{"compound": "TlCuZrS3", "space_group": "Cmcm", "method": "DFT (r2SCAN)", "volume [Å³/atom]": 21.7}
{"compound": "SrMgPd2Ge2", "space_group": "P-3m1", "method": "DFT (r2SCAN)", "volume [Å³/atom]": 20.2}
{"compound": "silver(I) cyanide (AgCN)", "space_group": "R3m", "system": "biaxially strained by +0.5% in the (11-20) plane", "method": "G0W0+BSE", "binding energy of the lowest direct exciton [eV]": 1.024, "energy of the lowest bright exciton [eV]": 5.027, "refractive index at 589 nm with excitons": 1.877, "measured": "unstrained AgCN (R3m): refractive index = 1.685 (at 589 nm, in the basal plane)"}
{"compound": "La5SbTe4", "space_group": "I4/mmm", "method": "r2SCAN+rVV10", "bulk modulus [GPa]": 60}
{"compound": "HfAgZn", "space_group": "P4/nmm", "method": "PET-MAD-S 1.6 (machine-learned potential)", "bulk modulus [GPa]": 94}
{"compound": "HgPb2I4", "space_group": "C2/m", "method": "DFT (r2SCAN)", "electron effective mass [m_e]": 0.38}
{"compound": "TiFeRhSi", "space_group": "F-43m", "method": "DFT (r2SCAN)", "largest spin moment within a sphere [μB]": 1.73}
{"compound": "TiNiAl3", "space_group": "Cmcm", "method": "MS2", "density of states within about 0.4 eV of the Fermi level [states/eV per atom]": 0.642}
{"compound": "ruthenium monosilicide (RuSi)", "space_group": "Immm", "method": "DFT (r2SCAN)", "resistivity at 300 K [μΩ cm]": 20.0}
{"compound": "KMgCuS2", "space_group": "P2/c", "system": "P = 3 GPa", "method": "hybrid DFT (HSE06)", "lowest optical phonon at the zone centre (negative if imaginary) [cm⁻¹]": 42.87}
{"compound": "KNa2BiBr6", "space_group": "R3", "method": "MACE-MPA-0 (machine-learned potential)", "formation energy [eV/atom]": -1.45}
{"compound": "ZnSi2Bi2", "space_group": "R-3m", "method": "r2SCAN+rVV10", "density [g/cm³]": 7.09, "energy above competing phases [meV/atom]": 232, "cohesive energy [eV/atom]": 3.05, "states at Fermi level [per eV per atom]": 0.24}
{"compound": "Li2VPN4", "space_group": "I-4", "method": "DFT (r2SCAN)", "field gradient Vzz (N) [×10²¹ V/m²]": 2.92, "field gradient's asymmetry (N)": 0.17, "quadrupole coupling size (N) [MHz]": 1.44, "highest NQR line (N) [MHz]": 1.14}
{"compound": "BiGeSbO6", "space_group": "P312", "method": "DFT (r2SCAN)", "volume [Å³/atom]": 12.8}
{"compound": "Cu2HfTeSeS", "space_group": "C2/m", "method": "hybrid DFT (HSE06)", "computed least direct gap [eV]": 1.23, "computed band gap with spin-orbit coupling [eV]": 0.89, "computed least direct gap with spin-orbit coupling [eV]": 1.15}
{"compound": "PbZn4S4Te", "space_group": "R3m", "method": "DFT (r2SCAN)", "remark": "without LO-TO splitting", "highest zone-center phonon [cm-1]": 336}
{"compound": "La2Au4ZnGa3", "space_group": "P-4m2", "method": "DFT (r2SCAN)", "electrons per atom (filled shells, La 5d)": 2.1, "band centre from the Fermi level (filled shells, La 5d) [eV]": -2.42, "electrons per atom (filled shells, La 4f)": 0.2, "band centre from the Fermi level (filled shells, La 4f) [eV]": -1.90, "electrons per atom (filled shells, Au 5d)": 9.5, "band centre from the Fermi level (filled shells, Au 5d) [eV]": -5.08}
{"compound": "IrGaS", "space_group": "Pmn21", "method": "DFT (r2SCAN)", "lowest optical phonon at the zone centre (negative if imaginary) [cm⁻¹]": 96.57, "mean lattice thermal conductivity at 300 K [W/(m K)]": 17.55, "mean lattice thermal conductivity at 300 K with a single isotope of each element [W/(m K)]": 18.32}
{"compound": "La3PdSi3", "space_group": "Imm2", "method": "DFT (r2SCAN)", "states at the Fermi level [per eV per atom]": 0.52}
{"compound": "RbScMnCl6", "space_group": "P312", "method": "PBEsol+DMFT", "computed band gap [eV]": 3.36}
{"compound": "Sc8C3O3N", "space_group": "R-3m", "method": "DFT (r2SCAN)", "plasma frequency [eV]": 2.76, "rms Fermi velocity [×10⁵ m/s]": 4.40, "resistivity times mean free path [×10⁻¹⁶ Ω m²]": 29.3, "lowest plasma frequency [eV]": 2.59, "highest plasma frequency [eV]": 2.84, "resistivity times mean free path along best axis [×10⁻¹⁶ Ω m²]": 27.9}
{"compound": "Y2Mo3O12", "space_group": "Pba2", "system": "N on O's site, site 4c at 0.01 0.37 0.43", "method": "r2SCAN with HSE06 band edges", "zero phonon line (electron capture at charge 0) [eV]": 2.69, "relaxation energy (electron capture at charge 0) [eV]": 1.02, "mean phonon energy (electron capture at charge 0) [meV]": 71, "lower bound on the Huang Rhys factor (electron capture at charge 0)": 14.3, "classical barrier to nonradiative capture (electron capture at charge 0) [eV]": 0.68, "emission peak if radiative (electron capture at charge 0) [eV]": 1.67}
{"compound": "V5Fe", "space_group": "Cmmm", "method": "DFT (r2SCAN)", "electrons per atom (filled shells, V 3d)": 4.0, "band centre from the Fermi level (filled shells, V 3d) [eV]": -1.54, "electrons per atom (filled shells, Fe 3d)": 6.9, "band centre from the Fermi level (filled shells, Fe 3d) [eV]": -2.17}
{"compound": "CrAu14In", "space_group": "Amm2", "method": "DFT (r2SCAN)", "mean Bader basin volume (Cr) [Å³]": 11.8, "mean Bader basin volume (Au) [Å³]": 18.2, "mean Bader basin volume (In) [Å³]": 15.5}